{"compound": "Ac2CdMnO6", "space_group": "C2/m", "method": "r2SCAN+U", "computed least direct gap [eV]": 2.49, "computed band gap with spin-orbit coupling [eV]": 2.28}
{"compound": "SrPtH2Cl8", "space_group": "P-1", "method": "HSE06", "computed least direct gap [eV]": 3.23, "computed band gap with spin-orbit coupling [eV]": 3.08, "computed least direct gap with spin-orbit coupling [eV]": 3.25}
{"compound": "langasite-type Zn3La3SbSi2O14", "method": "HSE06", "computed least direct gap [eV]": 5.26, "computed band gap with spin-orbit coupling [eV]": 5.22, "computed least direct gap with spin-orbit coupling [eV]": 5.26}
{"compound": "MoFr2OF5", "space_group": "I4mm", "method": "HSE06", "computed least direct gap [eV]": 3.31}
{"compound": "PtPS", "space_group": "Pbcn", "method": "HSE06", "computed least direct gap [eV]": 2.66, "computed band gap with spin-orbit coupling [eV]": 2.38, "computed least direct gap with spin-orbit coupling [eV]": 2.58}
{"compound": "MnCoLiO4", "space_group": "Imma", "method": "r2SCAN+U", "computed least direct gap [eV]": 2.31}
{"compound": "FeMgAgLaO6", "space_group": "Pc", "method": "HSE06", "computed least direct gap [eV]": 1.37}
{"compound": "AgLiPo", "space_group": "F-43m", "method": "HSE06", "computed least direct gap [eV]": 0.46, "computed band gap with spin-orbit coupling [eV]": 0.00}
{"compound": "SnIn10S14", "space_group": "Pm", "method": "r2SCAN", "computed least direct gap [eV]": 1.44, "computed band gap with spin-orbit coupling [eV]": 1.26}
{"compound": "HgBeS2", "space_group": "I-42d", "method": "HSE06", "computed least direct gap [eV]": 2.49}
{"compound": "TaRbOI4", "space_group": "C2", "method": "HSE06", "computed least direct gap [eV]": 1.79, "computed band gap with spin-orbit coupling [eV]": 1.65, "computed least direct gap with spin-orbit coupling [eV]": 1.65}
{"compound": "NaP", "space_group": "P2_12_12_1", "method": "HSE06", "computed least direct gap [eV]": 1.60, "density [g/cm³]": 2.10, "energy above competing phases [meV/atom]": -26}
{"compound": "WLa6O12", "space_group": "R-3", "method": "HSE06", "computed least direct gap [eV]": 4.75, "computed band gap with spin-orbit coupling [eV]": 4.63, "density [g/cm³]": 6.64, "energy above competing phases [meV/atom]": -7}
{"compound": "Hg2P2Se6", "space_group": "C2/m", "method": "HSE06", "computed least direct gap [eV]": 2.05}
{"compound": "C3H4BrN3O3Pb", "space_group": "Pna21", "method": "HSE06", "computed least direct gap [eV]": 4.30, "computed band gap with spin-orbit coupling [eV]": 4.20, "computed least direct gap with spin-orbit coupling [eV]": 4.21}
{"compound": "C6H8N2O2S", "space_group": "P-1", "method": "HSE06", "computed least direct gap [eV]": 3.70, "computed band gap with spin-orbit coupling [eV]": 3.70}
{"compound": "GaPO4", "space_group": "R-3", "method": "HSE06", "computed least direct gap [eV]": 6.77, "computed band gap with spin-orbit coupling [eV]": 6.77, "observed": "GaPO4 (P3121): band gap 7.1 eV"}
{"compound": "ZnTm2S4", "space_group": "Pnma", "system": "on the r2SCAN structure", "method": "HISS", "remark": "4f levels left out", "computed least direct gap [eV]": 3.83, "observed": "band gap 3.6 eV (olivine type)"}
{"compound": "KBC5", "space_group": "P-6m2", "method": "HSE06", "computed least direct gap [eV]": 0.91, "density [g/cm³]": 2.05, "energy above competing phases [meV/atom]": 11}
{"compound": "SbTeI", "space_group": "C2/m", "system": "on the r2SCAN+rVV10 structure", "method": "DD-r2SCANH with spin-orbit coupling", "computed least direct gap [eV]": 1.46}
{"compound": "AlGa2BiS6", "space_group": "C2/c", "method": "HSE06", "computed least direct gap [eV]": 2.38, "computed band gap with spin-orbit coupling [eV]": 1.88, "computed least direct gap with spin-orbit coupling [eV]": 1.96}
{"compound": "SiSe2", "space_group": "P2/c", "method": "HSE06", "computed least direct gap [eV]": 3.05, "computed band gap with spin-orbit coupling [eV]": 2.77, "observed": "SiSe2 (phase not stated): band gap 2.4 eV"}
{"compound": "Ca2PtN2", "space_group": "I4/mmm", "method": "HSE06", "computed least direct gap [eV]": 1.32}
{"compound": "Al3ScB4O12", "space_group": "C2", "method": "r2SCAN", "computed least direct gap [eV]": 5.49}